Simulation summary

LiTi(CO3)(PO4) (P21); r2SCAN meta-GGA; theoretical minimum direct band gap 3.47 eV
C14H28N4O18S2V2 (P-1); r²SCAN+rVV10; V/N 8.7 Å³/atom
SbAsSe3 (Pnma), Te_{Sb}, optimal growth conditions for forming the defect; r²SCAN+rVV10 with HSE06 band edges; formation energy at the VBM for charge state +1 -0.12 eV; formation energy at the VBM for charge state 0 0.68 eV; formation energy at the VBM for charge state -1 1.15 eV
Sr2CdBi2 (Cmc21); DFT (PBEsol); lowest q = 0 optical phonon frequency ν_opt (minus sign if imaginary) 38.81 cm^-1
InP3O9 (Cc); r2SCAN meta-GGA; highest longitudinal piezoelectric constant e 0.29 C/m²; longitudinal d_max 5.3 pC/N; maximum shear piezoelectric charge constant 6.7 pC/N; hydrostatic d coefficient magnitude 3.6 pC/N; maximum longitudinal piezoelectric voltage coefficient 109 mV m/N; (k_t²)_max 2.7 %
Sr3Pd3Ga8 (C2/m); r2SCAN meta-GGA; Re(ε) at 633 nm -8.6; imaginary permittivity ε″ at 633 nm 24
Ag2GaAlSe4 (I-4), Si_{Al}, optimal growth conditions for forming the defect; r²SCAN+rVV10 with HSE06 band edges; defect formation energy at mid-gap 0.51 eV
AgCuZnSnTe4 (I-4), Vac_{Zn}, optimal growth conditions for forming the defect; r²SCAN+rVV10 with HSE06 band edges (remark: further charges may be stable); formation energy at the VBM for charge state -1 1.17 eV; formation energy at the VBM for charge state -2 1.29 eV
Hf4Ni3As8 (P-4m2); r2SCAN meta-GGA; plasma frequency 4.19 eV; rms band velocity at the Fermi level 6.63 ×10⁵ m/s; ρλ 20.4 ×10⁻¹⁶ Ω m²; lowest Drude plasma frequency 1.86 eV; maximum plasma energy ħω_p 4.96 eV; resistivity × MFP along the best axis 14.9 ×10⁻¹⁶ Ω m²
In8Te4Se3S (P3m1); rVV10; theoretical gap between the highest occupied and lowest unoccupied levels 0.026 eV
film of Sb2Se3(100) on Cu2ZnGeTe4(001); r²SCAN+rVV10; ideal work of separation 0.30 J m-2; shortest distance across the interface 2.42 Å
Ca8Mg2Cu (C2/m); r2SCAN meta-GGA; spectral width of the indefinite-permittivity range 0.00 eV; average interband ε₂ between 800 and 2500 nm 26
TiVIr2 (Cmcm); r2SCAN meta-GGA; number of electrons in occupied 3d states per Ti atom 2.8; DOS-weighted average of E − EF over occupied Ti 3d states -2.81 eV; number of electrons in occupied 3d states per V atom 3.9; DOS-weighted average of E − EF over occupied V 3d states -1.95 eV; number of electrons in occupied 5d states per Ir atom 7.9; DOS-weighted average of E − EF over occupied Ir 5d states -3.38 eV
Sc2MnZnC (P4/mmm); r2SCAN meta-GGA; magnitude of CQ(Mn) 124 MHz; highest NQR transition frequency for Mn 37.3 MHz; EFG Vzz (Zn) -0.91 ×10²¹ V/m²; Zn quadrupolar asymmetry parameter ηQ 0.00; magnitude of CQ(Zn) 2.70 MHz; highest NQR transition frequency for Zn 0.809 MHz
CaAgAl3 (I4mm); r2SCAN meta-GGA; N_3d(EF) of Ca in states/(eV·Ca atom) 0.32; N_4d(EF) of Ag in states/(eV·Ag atom) 0.056; N_3p(EF) of Al in states/(eV·Al atom) 0.41
SrAl2S4 (Fddd), Al_{S}, 32h site at (0.0, 0.25, 0.67), under the most favorable growth conditions for the defect; r²SCAN with HSE06 band edges (remark: further charges may be stable); formation energy at the VBM for charge state -3 15.72 eV
AgCu5F12 (P-1); r2SCAN meta-GGA; C24 -0.4 GPa; C25 -3.4 GPa; C26 -0.3 GPa; C34 1.1 GPa; C35 -11.6 GPa; C36 -5.6 GPa
CsRb3Ca4As2Sb2 (I4mm); r²SCAN+SOC; enthalpy of formation -1.02 eV atom⁻¹
MoPt2 (Immm); MEAM (force field); V/N 14.9 Å³/atom; vs lab value: volume = 14.77 Å³/atom (diffraction)
Sm2B4O9 (P-1); r2SCAN meta-GGA; enthalpy of formation -3.10 eV atom⁻¹
LaNiSb (P63mc); r2SCAN meta-GGA; N_5d(EF) of La in states/(eV·La atom) 0.51; N_4f(EF) of La in states/(eV·La atom) 0.039; N_3d(EF) of Ni in states/(eV·Ni atom) 0.20; N_5s(EF) of Sb in states/(eV·Sb atom) 0.002; N_5p(EF) of Sb in states/(eV·Sb atom) 0.12
Rb2TlPa3Se8 (Cm); r²SCAN+rVV10; V/N 35.0 Å³/atom
YMnInSe3 (P21/m); r2SCAN meta-GGA; TCW -977 K
SrCrSeO6 (C2); r2SCAN meta-GGA; V/N 12.7 Å³/atom